Calculated properties

| Crystal | Space group | Case | Functional | Incompressibility [GPa] | lab value |
|---|---|---|---|---|---|
| monoclinic Tl2OsO5 (thallium osmium oxide) | P2_1/c, no. 14 | - | r2SCAN | 23 | - |
| rhombohedral lead titanate | R-3c, no. 167 | - | r2SCAN | 192 | PbTiO3 (tetragonal perovskite, P4mm): bulk modulus 82.4 GPa (298 K, Birch-Murnaghan fit with K0' fixed at 4, high-pressure X-ray diffraction) |
| Zr2O3 | Pnma | - | r2SCAN | 227 | - |
| Sr2PtNi3 | R-3m | - | PBEsol | 101 | - |
| ε-indium monoselenide | P-6m2, no. 187 | - | r2SCAN+rVV10 | 28 | InSe (3-layer polytype, R3m): bulk modulus 24 GPa (single crystal, single-crystal X-ray diffraction under pressure) |
| orthorhombic CaRu2GeN | Cmcm, no. 63 | - | r2SCAN | 158 | - |
| CsCl-type CsI | Pm-3m | - | RPBE | 7 | bulk modulus 12.4 GPa (298 K, adiabatic) |
| orthorhombic intermetallic Co5PtPdNi3 | Amm2, no. 38 | - | PET-OMat-S (machine-learned potential) | 182 | - |
| monoclinic Ba2VO4 (barium vanadium oxide) | P2_1/c, no. 14 | - | r2SCAN | 69 | - |
| tetragonal Ca2Pd3CuSi4 (calcium palladium copper silicide) | P-4m2, no. 115 | - | r2SCAN | 110 | - |
| orthorhombic InSbS4 | Imma, no. 74 | - | r2SCAN | 41 | - |
| Cd2Si2As3P | C2 | - | r2SCAN | 72 | - |
| Ba5In2Sb6 | Pbam | - | r2SCAN | 32 | - |
| triclinic CaSb3 (calcium antimonide) | P-1, no. 2 | - | r2SCAN+rVV10 | 37 | - |
| PdAlO2 | R-3m | - | HSE06 | 209 | - |
| SrMg2ZnGa | I4mm | - | r2SCAN | 42 | - |
| Zr6CN | P312 | - | PET-OMAD-S (machine-learned potential) | 123 | - |
| triclinic InGaSb2O8 | P-1, no. 2 | - | MACE-MPA-0 (machine-learned potential) | 166 | - |
| monoclinic C6H4BrHgNO2 | C2/c, no. 15 | - | r2SCAN+rVV10 | 18 | - |
| rhombohedral intermetallic BaIrCu2 | R-3m, no. 166 | lattice fixed to that of BaNiCu2 | PBEsol | 98 | - |
| hexagonal Ca4CuP3 (calcium copper phosphide) | P6_3/mmc, no. 194 | - | r2SCAN | 52 | - |
| monoclinic Mg2Sn2As3P | C2, no. 5 | - | r2SCAN+rVV10 | 57 | - |
| cubic V6FeGe (vanadium iron germanide) | Pm-3, no. 200 | - | r2SCAN | 186 | - |
| hexagonal Y3Ge5 | P-62c, no. 190 | - | r2SCAN | 82 | - |
| tetragonal Ba2YO4 (barium yttrium oxide) | I4/mmm, no. 139 | - | r2SCAN | 90 | - |
| monoclinic LuAP | P2_1/m, no. 11 | - | PBEsol | 150 | - |
| monoclinic sodium dihydrogen phosphate | P2_1/c, no. 14 | - | r2SCAN | 36 | - |
| pyrite platinum pernitride | - | - | r2SCAN | 321 | bulk modulus 372 GPa (X-ray equation of state) |
| CaLa4Au5 | P4/mmm | - | r2SCAN | 65 | - |
| tetragonal intermetallic TiGaAl2 | I4/mmm, no. 139 | - | r2SCAN | 115 | - |
| tetragonal intermetallic Ni9In2Ga | P4/mmm, no. 123 | - | r2SCAN | 181 | - |
| NaAg3Si2O6 | Pca21 | - | r2SCAN+rVV10 | 79 | - |